{"compound": "orthorhombic chromium sulfide bromide (CrSBr)", "space_group": "Pmmn", "method": "hybrid DFT (HSE06)", "calculated energy band gap [eV]": 1.78, "experiment": "band gap = 1.5 eV (approximate)"}
{"compound": "CsCl-type TiBe", "method": "DFT (r2SCAN)", "calculated energy band gap [eV]": 0.00}
{"compound": "monoclinic Mn6OF11", "space_group": "C2", "method": "hybrid DFT (HSE06)", "calculated energy band gap [eV]": 1.30}
{"compound": "rhombohedral LaLuAsBi", "space_group": "R3m", "system": "under biaxial strain of +3% in the (0001) plane", "method": "DFT (r2SCAN)", "calculated energy band gap [eV]": 0.00}
{"compound": "tetragonal Cr5Ir", "space_group": "P4/mmm", "system": "external pressure of 8 GPa", "method": "DFT (LDA)", "calculated energy band gap [eV]": 0.00}
{"compound": "monoclinic Sc3Ni4Al2", "space_group": "C2/m", "method": "DFT (r2SCAN)", "calculated energy band gap [eV]": 0.00}
{"compound": "ZrNi4Ag", "space_group": "F-43m", "system": "+2.4% biaxial strain in the (001) plane", "method": "hybrid DFT (HSE06)", "calculated energy band gap [eV]": 0.00}
{"compound": "Mg3N2", "space_group": "P-3m1", "method": "DFT (PBEsol)", "calculated energy band gap [eV]": 1.65, "experiment": "Mg3N2 (Ia-3): band gap = 2.8 eV"}
{"compound": "orthorhombic Na2ZnSiS2Se2", "space_group": "Fmm2", "system": "under biaxial strain of -1.2% in the (010) plane", "method": "DFT (LDA)", "calculated energy band gap [eV]": 0.92}
{"compound": "orthorhombic CdAlSbTe", "space_group": "Pmm2", "method": "HSE06+D3", "calculated energy band gap [eV]": 1.02}
{"compound": "tetragonal Cs2TeO2F4", "space_group": "I4/mmm", "system": "external pressure of 3 GPa", "method": "hybrid DFT (HSE06)", "calculated energy band gap [eV]": 5.34}
{"compound": "trigonal Ga2Sb4N3P3", "space_group": "P3m1", "method": "vdW-DF", "calculated energy band gap [eV]": 0.00}
{"compound": "monoclinic Na4CuSc2In3ZrS12", "space_group": "P21/m", "method": "hybrid DFT (HSE06)", "calculated energy band gap [eV]": 1.92}
{"compound": "orthorhombic Sn2Pb2GeSTe4", "space_group": "Imm2", "system": "under biaxial strain of -1% in the (001) plane", "method": "HSE06@PBE", "calculated energy band gap [eV]": 0.75}
{"compound": "tetragonal LaNiBH", "space_group": "P4/nmm", "method": "DFT (r2SCAN)", "calculated energy band gap [eV]": 0.00}
{"compound": "orthorhombic ZnCd7SeTe7", "space_group": "Pmm2", "method": "DFT (r2SCAN)", "calculated energy band gap [eV]": 0.96}
{"compound": "monoclinic ScWN3", "space_group": "C2/c", "method": "hybrid DFT (HSE06)", "calculated energy band gap [eV]": 2.91}
{"compound": "monoclinic TaVTe3", "space_group": "C2/m", "method": "hybrid DFT (HSE06)", "calculated energy band gap [eV]": 0.14}
{"compound": "Heusler Ru2HfSn", "space_group": "Fm-3m", "method": "DFT (LDA)", "calculated energy band gap [eV]": 0.00}
{"compound": "trigonal SrRhAsO6", "space_group": "P312", "method": "hybrid DFT (HSE06)", "calculated energy band gap [eV]": 1.48}
{"compound": "Cs2CeP2S7", "space_group": "C2", "method": "hybrid DFT (HSE06)", "calculated energy band gap [eV]": 3.32}
{"compound": "C12H16Cu3N16O2", "space_group": "C2/m", "method": "r2SCAN+rVV10", "calculated energy band gap [eV]": 0.66}
{"compound": "monoclinic Ba6Si2O", "space_group": "P21/c", "method": "DFT (r2SCAN)", "calculated energy band gap [eV]": 0.15}
{"compound": "tetragonal Y5AuSe4", "space_group": "I4/m", "method": "hybrid DFT (HSE06)", "calculated energy band gap [eV]": 0.00}
{"compound": "monoclinic Ta5Mo", "space_group": "P2/m", "method": "hybrid DFT (HSE06)", "calculated energy band gap [eV]": 0.00}
{"compound": "monoclinic Ga2SnGeO7", "space_group": "Cm", "system": "in the In2SnGeO7 lattice", "method": "DFT (LDA)", "calculated energy band gap [eV]": 0.98}
{"compound": "triclinic InGa3Se5", "space_group": "P1", "method": "DFT (r2SCAN)", "calculated energy band gap [eV]": 2.22}
{"compound": "tetragonal SrCaBe2O4", "space_group": "I-4", "method": "r2SCAN+rVV10", "calculated energy band gap [eV]": 5.28}
{"compound": "triclinic Hf15SiO32", "space_group": "P1", "method": "r2SCAN+rVV10", "calculated energy band gap [eV]": 4.65}
{"compound": "trigonal GeGaSbSe", "space_group": "P3m1", "system": "sheet, N = 2 layers", "method": "r2SCAN+D3(BJ)", "calculated energy band gap [eV]": 0.85}
{"compound": "chalcopyrite beryllium silicon nitride", "space_group": "I-42d", "method": "DFT (r2SCAN)", "calculated energy band gap [eV]": 4.20}
{"compound": "orthorhombic La3Fe2Sn7", "space_group": "Cmmm", "method": "DFT (r2SCAN)", "calculated energy band gap [eV]": 0.00}